First-principles data

With r2SCAN, we obtain for the (101) surface plane of keatite SiO2 an E_vac − E_VBM of 6.96 eV. Measurements on SiO2 (amorphous) find a surface ionisation energy of 9.4 eV. Calculations on InS (R3m) with r2SCAN yield a wavenumber ν̃ of the most intense IR line of 127 1/cm, an integrated intensity of the strongest infrared absorption band of 486 km/mol, an infrared intensity sum of 1199 km/mol and a wavenumber of the highest-lying longitudinal polar phonon of 283 1/cm. With r2SCAN, we obtain for TiSi2 on BAs(001) an interface energy E_int of 1.25 J/m2. Calculations on rhombohedral SnLuSbTe4 (R3m) with r²SCAN+rVV10 yield a V/N of 32.3 A^3/atom. With r²SCAN+rVV10, we obtain for tetragonal HgCdTe2(001) [zincblende (100)] covered by orthorhombic nickel monosilicide (011) (remark: this method failed a lab check: work of separation) a work of separation W_sep of 0.869 J/m2. With r²SCAN+rVV10, we obtain for monoclinic C10H10CuN4O6 (P21/c) an EFG tensor eigenvalue Vzz for Cu of -13.8 ×10²¹ V/m², a Cu quadrupolar asymmetry parameter ηQ of 0.18, a magnitude of the Cu quadrupole coupling constant of 73.3 MHz and a highest pure quadrupole resonance frequency of copper of 36.8 MHz. Calculations on rhombohedral barium titanate (11-20) covered by tetragonal HgCdTe2(100) [zincblende (110)] with r²SCAN+rVV10 yield a work of separation W_sep of 0.49 J/m2, a shortest distance across the interface of 2.29 Å and an interfacial dipole energy of 0.82 eV. With PBEsol, we obtain for cubic MgSrSi (F-43m) an average lattice thermal conductivity at 300 K of 4.663 W m-1 K-1 and a Tr(κL)/3 at 300 K with zero isotopic mass variance of 4.700 W m-1 K-1. With r²SCAN shifted to the HSE06 gap, we obtain for RbAlSiO4 (P63) a threshold energy for direct absorption of 1 per micrometer of 7.89 eV, a computed absorption onset energy minus bandgap of 1.51 eV, a threshold energy for direct absorption of 10 per micrometer of 8.36 eV, an optical absorption coefficient for vertical transitions at a wavelength of 589 nm of 0.00 per μm and an ideal solar cell efficiency η (thickness L = 0.5 μm, direct absorption) of 0.0 %. Calculations on tetragonal Ag2BaTe2 (I4/mmm) with PBEsol yield a lowest Γ-point phonon frequency excluding acoustic modes (imaginary reported as negative) of 53.41 1/cm. With HSE06, we obtain for the Hf–Ge complex (Hf_Zr–Ge_Zr) in monoclinic ZrO2 an ε(+/0) − Ev of 0.59 eV, an Ec − ε(+/0) of 4.62 eV, an ε(0/2-) − Ev of 3.70 eV and an Ec − ε(0/2-) of 1.50 eV. Calculations on CaGeO3 (Pbca) with r2SCAN yield an enthalpy of formation of -2.52 eV/atom. Measurements on CaGeO3 (P-1) find a formation enthalpy of -1280 kJ/mol (298 K, thermochemical tables). Calculations on the Ta 4f core level of LiTaO3 (Pnma) (reference: tantalum, in space group 229) with r2SCAN yield a binding energy below the valence band edge of 23.96 eV, a core-level binding energy shift of 2.36 eV, a core-level shift in the initial-state approximation of 0.51 eV and a core-hole screening contribution to the binding energy shift of 1.85 eV. With r2SCAN, we obtain for cubic Cr4CdCuSe8 (F-43m) a compression modulus of 75 GPa. Calculations on a Rb dopant on a Ba site in orthorhombic TiBaO3 (Amm2) (1 in 8) with r2SCAN (remark: doubtful) yield a total magnetization of the cell of 0.332 μ_B and a largest single-site spin moment (m_max) of 0.026 μ_B. Calculations on electron carriers in orthorhombic BaB2Se6 (Cmce) with r²SCAN + SOC yield a Seebeck coefficient (1e+18 cm⁻³ doping, 900 K) of -744 μV K⁻¹, a Seebeck coefficient (1e+19 cm⁻³ doping, 900 K) of -545 μV K⁻¹, a Seebeck coefficient (1e+20 cm⁻³ doping, 900 K) of -348 μV K⁻¹ and a Seebeck coefficient (1e+21 cm⁻³ doping, 900 K) of -156 μV K⁻¹. Calculations on the (110) surface plane of cubic Ir3Nb (Pm-3m) (half a plane of Ir termination above NbIr) with r2SCAN yield a surface energy σ of 3.32 J/m2. With HSE06, we obtain for Mn3Sc3S8 (C2/m) a computed VBM–CBM gap of 1.02 eV. Calculations on the (102) surface of Y2Zr8O19 (P-4m2) with r2SCAN yield a surface energy σ of 1.15 J/m2. Calculations on CsBiHgCl6 (P312) with r²SCAN+rVV10 yield a ΔE_hull of 53 meV atom⁻¹, an E_coh of 2.67 eV/atom, a crystallographic density Dx of 3.93 g/cm^3 and a ΔHf (incl. SOC) of -1.294 eV/atom. With B3LYP, we obtain for zinc-blende ZnPo an enthalpy of formation of -0.53 eV/atom. With HSE06 + SOC, we obtain for electron carriers in tetragonal NbBaO2N (P4mm) a Seebeck coefficient (1e+18 cm⁻³ doping, 300 K) of -496 μV K⁻¹, a Seebeck coefficient (1e+19 cm⁻³ doping, 300 K) of -301 μV K⁻¹, a Seebeck coefficient (1e+20 cm⁻³ doping, 300 K) of -131 μV K⁻¹ and a Seebeck coefficient (1e+21 cm⁻³ doping, 300 K) of -25 μV K⁻¹. Calculations on trigonal Nb2ReS2Se4 (P3m1) with r²SCAN+rVV10 yield a lowest Γ-point phonon frequency excluding acoustic modes (imaginary reported as negative) of 23.30 1/cm. With r²SCAN + SOC, we obtain for low-temperature monoclinic BiBaO3 (P21/c) (remark: The undoped crystal's own electrons and holes change the coefficient by 10 μV/K or more up to 10¹⁸ per cm³ at 300 K, up to 10²⁰ at 600 K and up to 10²⁰ at 900 K, and the second set's often at heavier doping and lower temperature too. Those values, of which some even have their sign reversed, hang on the gap, and on giving electrons and holes the same relaxation time. r2SCAN usually makes a gap too narrow. HSE06 gives these bands a gap of 0.60 eV) an intrinsic thermopower along the third most conductive direction at 300 K of -308 μV K⁻¹, an intrinsic thermopower along the third most conductive direction at 600 K of -145 μV K⁻¹ and an intrinsic thermopower along the third most conductive direction at 900 K of -100 μV K⁻¹.